With r²SCAN+rVV10, we obtain for U$_2$TlLi$_3$Se$_6$ in C2/m an energy above hull (E$_{hull}$) of 75 meV per atom, a crystal binding energy relative to isolated atoms of 4.26 eV atom⁻¹, a mass density of 6.45 g/cm3 and a spin-orbit-corrected formation energy per atom of -1.298 eV atom⁻¹.

With r2SCAN meta-GGA, we obtain for UCr$_2$Rb$_2$O$_{10}$ in P$\bar{1}$ an energy above hull (E$_{hull}$) of 0.0 meV per atom, a crystal binding energy relative to isolated atoms of 5.20 eV atom⁻¹, a mass density of 4.14 g/cm3 and a spin-orbit-corrected formation energy per atom of -2.385 eV atom⁻¹.

Calculations on CuLi$_6$B$_4$O$_{10}$ in P$\bar{1}$ with r²SCAN+U yield an energy above hull (E$_{hull}$) of 6 meV per atom and a mass density of 2.58 g/cm3.

As measured, PaCl4 (I41/amd) has a formation enthalpy of -1045 kJ/mol (at 298 K, from enthalpies of solution). As measured, PaCl4 (tetragonal, I41/amd) has a density of 4.72 g/cm³. With r²SCAN+rVV10, we obtain for PaCl$_4$ in I4$_1$/a an energy above hull (E$_{hull}$) of 0.0 meV per atom, a crystal binding energy relative to isolated atoms of 4.72 eV atom⁻¹, a mass density of 4.84 g/cm3 and a spin-orbit-corrected formation energy per atom of -2.294 eV atom⁻¹.

With r2SCAN meta-GGA, we obtain for Sr2BiAlS5 in Cmc21 an energy above hull (E$_{hull}$) of 12 meV per atom, a crystal binding energy relative to isolated atoms of 4.29 eV atom⁻¹, a mass density of 4.28 g/cm3 and a spin-orbit-corrected formation energy per atom of -1.559 eV atom⁻¹.

Calculations on SnRb$_2$Br$_2$F$_4$ in I4/mmm with r²SCAN+rVV10 yield an energy above hull (E$_{hull}$) of 59 meV per atom, a crystal binding energy relative to isolated atoms of 3.73 eV atom⁻¹, a mass density of 4.29 g/cm3 and a spin-orbit-corrected formation energy per atom of -2.438 eV atom⁻¹.

With r2SCAN meta-GGA, we obtain for Na2CuZnF6 in P21/c an energy above hull (E$_{hull}$) of 14 meV per atom, a crystal binding energy relative to isolated atoms of 3.81 eV atom⁻¹ and a mass density of 4.14 g/cm3.

With r²SCAN+U+rVV10, we obtain for MnHg$_2$KBr$_8$ in P$\bar{1}$ an energy above hull (E$_{hull}$) of 59 meV per atom, a mass density of 5.11 g/cm3 and a spin-orbit-corrected formation energy per atom of -0.866 eV atom⁻¹.